Within r²SCAN, LuCo3B2 (lutetium cobalt boride) in #191 is found to have a mean Bader basin volume (Lu) of 12.7 Å³, a mean Bader basin volume (Co) of 11.2 Å³ and a mean Bader basin volume (B) of 8.3 Å³.

cubic CaF2 (111) with a hexagonal Ti (0001) overlayer was studied in r2SCAN+rVV10, where its shortest distance across equals 2.11 Å and its interface dipole equals 2.42 eV.

AgAuB2O4 in C2 was studied in PBEsol+D3(BJ), where its mean electron effective mass equals 0.81 m_e.

melilite-type Sr2CdGe2OS6 was studied in HSE06+D3, where its lattice constant a equals 9.530 Å and its lattice constant c equals 6.140 Å. In experiments on it, a = 9.608 Å (single crystal, 296 K, single-crystal X-ray diffraction).

Within r²SCAN, the (101) face of Na2LiBe2F7 (sodium lithium beryllium fluoride) in #113 (terminated by F (out of 3 F), with Na, 2 F (out of 3 F) and Be beneath) is found to have a filled surface states above valence top of 0.66 eV and a tensile surface stress averaged over directions of 0.3 N/m.

CrMnB (chromium manganese boride) in #70 was studied in r²SCAN (remark: metallic, and in good metals electrons carry most of the heat), where its bulk over shear modulus equals 1.13, its longitudinal sound speed equals 8.14 km/s, its transverse sound speed equals 5.19 km/s, its mean sound speed equals 5.70 km/s, its Debye temperature equals 806 K and its minimum lattice thermal conductivity equals 2.3 W/(m K).

Within PBEsol, TaRh2Cu intermetallic in #47 is found to have a lowest optical phonon at the zone centre (negative if imaginary) of 117.0 cm⁻¹.

Within r²SCAN, Y2Pt4CuSi3 in P-4m2 is found to have a permittivity at 633 nm (ε1) of -1.2 and a permittivity at 633 nm (ε2) of 15.

Within r2SCAN+rVV10, BaRuGe (barium ruthenium germanide) in #129 is found to have an elastic constant (C11) of 132 GPa, an elastic constant (C12) of 42.0 GPa, an elastic constant (C13) of 16.4 GPa, an elastic constant (C33) of 16.9 GPa, an elastic constant (C44) of 8.6 GPa and an elastic constant (C66) of 61.4 GPa.

Within HSE06, a complex of an Al-site vacancy and Ga substituting for Al in theta-Al2O3 (remark: Ga_Al–v_Al(-3) may not be converged) is found to have a net spin moment (charge -3) of 0 μB.

Mn2FeRh3 intermetallic in #123 was studied in r²SCAN, where its states at the Fermi level per eV per atom of its element (Mn 3d) equals 0.61, its states at the Fermi level per eV per atom of its element (Fe 3d) equals 0.11 and its states at the Fermi level per eV per atom of its element (Rh 4d) equals 0.66.

Within r²SCAN, SrMn3Al9 intermetallic in #12 is found to have a log moment slope with log volume of 1.23 and a hydrostatic bulk modulus of 77.6 GPa.